Calculated properties

UNpO6 (space group Fmmm) by r2SCAN => volume per atom 18.1 Å³/atom
zircon-type ThSiO4 by r2SCAN => ρ 6.65 g/cc, energy above the lowest-energy combination of other phases -19 meV atom⁻¹, energy of cohesion 7.29 eV per atom [experiment: density 6.696 g/cm³ (thorite, X-ray)]
CaMg2Bi2 (space group P-3m1) by GLLB-SC => computed smallest valence-to-conduction band gap at the same k-point 1.439 eV
In(OH)2F·H2O (space group Pc) by HSE06 => computed energy gap 5.27 eV
MgGeP2 (space group P3m1) by PBE => computed energy gap 0.00 eV [experiment: MgGeP2 (sphalerite, F-43m): band gap 2.0 eV]
CaCd2P2 (space group P-3m1, No. 164) by PBE => computed smallest valence-to-conduction band gap at the same k-point 0.957 eV [experiment: band gap 1.58 eV (powder, photoluminescence)]
LaIrH3 (space group Cmcm), element: H by PET-MAD, harmonic (on a structure that the potential relaxed and DFT didn't) => lowest Γ-point optical phonon frequency from a machine-learned potential (negative if imaginary) 87 1/cm, highest Γ-point phonon frequency without LO-TO splitting (machine-learning potential) 1797 1/cm, lowest phonon frequency at cell-doubling wavevectors from a machine-learning potential (negative if imaginary) -774 1/cm, frequency of the most unstable phonon mode with a machine-learned interatomic potential (negative, or 0 if all modes are stable) -774 1/cm, upper limit of the phonon spectrum predicted by an ML potential 1802 1/cm
CsAgBi2O4 (space group C2/m, No. 12) by r2SCAN => ρ 6.59 g/cc, energy of cohesion 3.56 eV per atom
TiHfC2 (space group I41/amd, No. 141) by r2SCAN => lowest Γ-point phonon frequency excluding acoustic modes (imaginary reported as negative) 172.0 1/cm
HfTaCu2 (space group P-6m2) by PET-OMAD-S (machine-learned potential) (remark: without LO-TO splitting) => highest optical phonon frequency at Γ 205 1/cm
RhPS (space group P213, No. 198) by HSE06 => computed smallest direct band-gap energy E_g,dir 2.51 eV, ρ 6.18 g/cc, energy above the lowest-energy combination of other phases 16 meV atom⁻¹ [experiment: RhPS (pyrite type): density 6.14 g/cm³ (298 K, X-ray density)]
GeSe (space group Pmmn, No. 59) by HSE06 => computed energy gap 0.26 eV [experiment: GeSe (orthorhombic distorted rocksalt, Pnma): band gap 1.1 eV]